Computed values

We ran r2SCAN+rVV10 with HSE06 band edges on ZnSe (110) covered by LaLuO3 (100) and found that its valence-band edge of LaLuO3 above that of ZnSe is -1.57 eV and its conduction-band edge of LaLuO3 above that of ZnSe is 2.65 eV.
We ran r2SCAN+U on Sr4Mn3Ge3O15 in P63/m and found that its CIE 1976 lightness is 40, its CIELAB a* is 2, its b* is -5 and its metric chroma C*ab is 5.
We ran r2SCAN on YVGe3 in P63/mmc and found that its slope of ln(magnetic moment) vs. ln(volume) is 2.38 and its bulk modulus (K) is 96.0 GPa.
When Cs3Na3CdBr8 in R-3m is calculated with HSE06, the theoretical Eg (direct) is 4.53 eV and the theoretical band gap with SOC is 4.39 eV.
We ran r2SCANh on α-disodium molybdate and found that its average volume per atom is 13.2 Å3/atom. Measurements on it find a volume of 13.50 Å³/atom (298 K, diffraction).
We ran r2SCAN+U+rVV10 on Ra2MnCl6 in P21/c and found that its electron effective mass along the b axis is 1.9 m0, its electron effective mass in a direction tilted 5 degrees from the a axis is 4.9 m0 and its me* (5° from c*) is 8.9 m0.
We ran PET-OMat-S (machine-learned potential) on SrCdIn in C2/m and found that its average volume per atom is 30.2 Å3/atom.
When Sc3Zr3NiTe2 in P-62m is calculated with r2SCAN, the ρ × λ (worst axis) is 39.5 ×10⁻¹⁶ Ω m².
When electron transport in Ba2SnSbAs in P21/m is calculated with HSE06 with spin–orbit coupling, the (S²σ/τ)_max at T = 600 K subject to abs(S) ≥ 100 μV/K is 8.6 ×10¹⁰ W/(m K² s) and the (S²σ/τ)_max at T = 900 K subject to abs(S) ≥ 100 μV/K is 18 ×10¹⁰ W/(m K² s).
When Y8RuGa2 in C2/m is calculated with r2SCAN, the magnitude of CQ(Ga) is 13.7 MHz and the highest Ga NQR frequency is 7.04 MHz.
We ran HSE06 on NdMnPO in P4/nmm (remark: 4f levels left out) and found that its theoretical Eg (direct) is 1.86 eV.
When Ba(OH)2·3H2O in Pnma is calculated with r2SCAN+rVV10, the average second-order on-site IFC of Ba atoms is 108 N/m, the average second-order on-site IFC of O atoms is 413 N/m and the average second-order on-site IFC of H atoms is 228 N/m.
We ran r2SCAN+rVV10 on TlYTe2 in R-3m and found that its tellurium 5p occupation number per atom is 4.6 and its tellurium 5p band centre (filled states only, valence band top at zero) is -2.76 eV.
When p-type conduction in ZrOSe in P213 is calculated with HSE06 with spin–orbit coupling, the peak thermoelectric power factor per relaxation time at 300 K is 6.3 ×10¹⁰ W/(m K² s), the peak thermoelectric power factor per relaxation time at 600 K is 16 ×10¹⁰ W/(m K² s) and the peak thermoelectric power factor per relaxation time at 900 K is 29 ×10¹⁰ W/(m K² s).
When SrAgSeCl in P4/nmm (at the lattice parameters of SrAgTeCl) is calculated with PBEsol (remark: doubtful), the ε∞ (isotropic average) is 6.500 and the static refractive index n(0) averaged over directions is 2.550.
When amorphous ZrO2 with a crystalline Hf3Au overlayer is calculated with r2SCAN (remark: a learned potential made the glass), the work function Φ of the detached electrode is 3.696 eV and the ideal work of separation with unrelaxed surfaces is 4.110 J/m².
When SrCr2B6 in Immm is calculated with r2SCAN, the average volume per atom is 9.7 Å3/atom.
We ran r2SCAN+rVV10 on Sn3GeSe4 in Pmn21 and found that its average volume per atom is 26.4 Å3/atom.
We ran HSE06 on Sr2CeS4 in Pbam and found that its theoretical energy gap is 2.28 eV.
We ran r2SCAN on SrNi2Ge2(103) in I4/mmm (Ni termination above Ge) and found that its work function φ is 3.52 eV.
When CaMg4V3O12 in Cc is calculated with r2SCAN+U, the modulus of rigidity is 62.2 GPa, the E is 160 GPa, the Poisson ratio (ν) is 0.28, the crystallographic density Dx is 3.51 g/cm³, the bulk modulus (K) is 122 GPa and the universal anisotropic index is 0.08.
When Rb2BaBi2O7 in I4/mmm is calculated with r2SCAN, the rubidium 4p occupation number per atom is 6.0, the band center ε_4p − EF of occupied Rb states is -8.86 eV, the barium 5p occupation number per atom is 5.9, the band center ε_5p − EF of occupied Ba states is -9.95 eV, the bismuth 6s occupation number per atom is 1.0 and the band center ε_6s − EF of occupied Bi states is -8.57 eV.
We ran r2SCAN on Ti6Nb2Pd in P-1 and found that its titanium 3d occupation number per atom is 2.9, its band center ε_3d − EF of occupied Ti states is -1.21 eV, its niobium 4d occupation number per atom is 4.6, its band center ε_4d − EF of occupied Nb states is -1.58 eV, its palladium 4d occupation number per atom is 9.2 and its band center ε_4d − EF of occupied Pd states is -3.93 eV.
We ran r2SCAN on TaWCo6 in P-6m2 and found that its density of states at the Fermi energy is 0.53 per eV per atom.